DFT results

According to r2SCAN+rVV10, C13H15Cl4N3O2Sn (space group P-1, #2) has a volume of 11.4 Å³ per atom.

At the LDA level, Y2In2Se5S (space group Cm) (-3% uniaxial strain along [001]) shows a volume of 26.3 Å³ per atom.

According to MACE-MPA-0 (machine-learned potential), Ru2CoAl3 (space group P4/mmm, #123) has a volume of 13.0 Å³ per atom.

According to r2SCAN, LiHgZn2F8 (space group Cmmm, #65) has a volume of 12.5 Å³ per atom.

At the r2SCAN level, TlLaP2Se6 (space group P21/c) shows a volume of 27.8 Å³ per atom.

According to rigid-ion Morse (force field), BaMg3Ge8O20 (space group Pm, #6) has a volume of 11.0 Å³ per atom.

At the r2SCAN level, Sc4PdCu2Ga (space group R-3m, #166) shows a volume of 17.7 Å³ per atom.

At the r2SCAN level, Mn4Co5Ga (space group R-3m, #166) shows a volume of 11.7 Å³ per atom.

According to r2SCAN, Lu2InSi2 (space group P4/mbm, #127) has a volume of 20.2 Å³ per atom.

At the rVV10 level, Ni5SbTe2 (space group I4/mmm, #139) (at 4 GPa) shows a volume of 16.7 Å³ per atom.

At the PBEsol level, Ta5WV4 (space group P4/mmm, #123) shows a volume of 15.6 Å³ per atom.

According to mBEEF, AgBiO2 (space group P2_1/m, #11) has a volume of 18.8 Å³ per atom.

At the r2SCAN level, Ti4NbCo5 (space group P4/mmm, #123) shows a volume of 13.6 Å³ per atom.

At the PBEsol level, SrMnIrAs2 (space group F222) shows a volume of 19.2 Å³ per atom.

At the r2SCAN level, BaAg2F4 (space group I4_1/a, #88) shows a volume of 17.6 Å³ per atom.

At the LDA level, Pd7Fe (space group Fm-3m, #225) shows a volume of 13.9 Å³ per atom.

At the r2SCAN level, WCuSi (space group Ibam) shows a volume of 13.3 Å³ per atom.

According to r2SCAN+rVV10, CuMgCl3 (space group P2_1/m, #11) has a volume of 20.8 Å³ per atom.

At the r2SCAN level, MgHfPt4Ga2 (space group Amm2) shows a volume of 16.3 Å³ per atom.

According to PBEsol, CrZn3 (space group I4/mmm) has a volume of 13.4 Å³ per atom.

According to vdW-DF3-opt1, Zr2SiC (space group P6_3/mmc, #194) has a volume of 16.0 Å³ per atom.

According to r2SCAN, CmFeC2 (space group Amm2) has a volume of 13.1 Å³ per atom.

At the r2SCAN level, ZnHfN (space group Pc, #7) shows a volume of 12.9 Å³ per atom.

According to r2SCAN+U, Ra3Fe2O6 (space group I4/mmm, #139) has a volume of 16.7 Å³ per atom.

According to r2SCAN, Ho2Te3 (space group Fddd) has a volume of 34.6 Å³ per atom.

According to r2SCAN, MnFe4B2P (space group I4/mcm, #140) has a volume of 9.7 Å³ per atom.

At the HSEsol level, bcc Cr shows a volume of 13.6 Å³ per atom. Experimentally, it has a volume of 11.99 Å³/atom (diffraction).

According to r2SCAN, ThScCu4 (space group F-43m, #216) has a volume of 16.4 Å³ per atom.

According to PBEsol, AgSc2AsSe2 (space group I-4m2) has a volume of 26.8 Å³ per atom.

At the r2SCAN level, a disordered solid solution of Co2Mn0.5Ta0.5Al (space group Fm-3m, #225) shows a volume of 12.2 Å³ per atom.

According to MACE-MPA-0 (machine-learned potential), CoIrAl2 (space group P4/mmm, #123) (2 + 2 superlattice) has a volume of 12.7 Å³ per atom.

According to r2SCAN+rVV10, CuGa3Se5 (space group P1, #1) has a volume of 23.0 Å³ per atom.